## monoclinic GeNb2O6 in Cc, no. 9, Ga substitutional on Ge (Ga_Ge)
r²SCAN with HSE06 band edges results
E_ZPL (hole capture, initial charge -1): 1.80 eV
reorganization energy for hole capture by the q = -1 defect: 1.06 eV
average phonon energy ⟨ħω⟩ for hole trapping at a defect of charge -1: 46 meV
Huang–Rhys factor S (lower bound, hole capture, q = -1): 23.1
ΔEb (classical, nonradiative hole capture, q = -1): 0.13 eV
vertical emission energy for radiative hole capture by the -1 state: 0.74 eV

## orthorhombic MoRh2Zn in Pmmm, no. 47
rev-vdW-DF2 results
electronic density of states near the Fermi level (within about 0.2 eV): 0.710 states/eV per atom
avg. Fermi velocity vF: 4.473 10⁵ m/s

## Sc4C3(110) grown on cesium chloride (110)
r²SCAN+rVV10 results
work of separation: 0.949 J/m^2
shortest nearest-neighbour distance across the interface: 2.64 Å
interface dipole: 1.70 eV

## Th2Mo2C3 in C2/m, neutral C vacancy
r2SCAN meta-GGA results
change in net magnetic moment per vacancy: 0.00 Bohr magnetons

## tetragonal MgZr3Pd4 in I4/mmm, no. 139
r2SCAN meta-GGA results
mean net atomic charge of Mg from Bader analysis: 1.57 e
mean net atomic charge of Zr from Bader analysis: 1.52 e
mean net atomic charge of Pd from Bader analysis: -1.53 e

## tetragonal gallium monoxide in P4_12_12, no. 92, Cl substitutional on O (Cl_O)
r²SCAN with HSE06 band edges results
photoluminescence linewidth at room temperature for recombination of a valence-band hole with the defect in charge state -1: 0.57 eV

## half-Heusler MgPdSb in F-43m
r2SCAN meta-GGA results
optical dielectric constant (real part, 633 nm): -2.7
dielectric loss factor ε″ at 633 nm wavelength: 1.4

## tetragonal Ca2AgSn5 in I-42m, no. 121, tin-119 Mössbauer spectra
r2SCAN meta-GGA results
site-averaged isomer shift δIS (CaSnO3 or SnO2 reference): 2.45 mm/s

## rhombohedral RhCoPt2 in R-3m, no. 166, (11-20) slab, 4.0 Å film
HSEsol results
remark: doubtful
work function φ: 4.5 eV

## tetragonal NbCuAl2 in P4/mmm, no. 123, Co substitutional on Cu (Co_Cu), 1 in 8
optB88-vdW results
remark: doubtful: it includes the strain energy of another functional's geometry
substitution energy E_sub: 0.2 eV

## tetragonal MgSc2Pd3 in P4/mmm, no. 123
HSE06 hybrid DFT results
cell volume per atom: 17 Å3/atom

## Pt2AgSn in Fm-3m
r2SCAN meta-GGA results
interband ε2 at 0.5 eV: 13
interband ε2 at 0.75 eV: 4.7
interband ε2 at 1 eV: 2.5
interband ε2 at 1.25 eV: 2.3
interband ε2 at 1.5 eV: 3.8
interband ε2 at 2 eV: 7.3

## 2H-MoS2 in P63/mmc, interstitial Ni
DD-RSH-CAM results
remark: further charges may be stable
E_ZPL (hole capture, initial charge +1): 0.99 eV
reorganization energy for hole capture by the q = +1 defect: 0.85 eV

## hexagonal Ti2GaN in P6_3/mmc, no. 194, (10-11) slab, terminated by half a plane of N over Ga
r2SCAN meta-GGA results
work function φ: 4.1 eV

## 1T-titanium ditelluride
DFT-LDA results
cell volume per atom: 25 Å3/atom
observed: volume 26.76 Å³/atom (diffraction)

## orthorhombic carbon tetrafluoride in Cmc2_1, no. 36, at 1 GPa
r²SCANh results
theoretical bandgap: 11.6 eV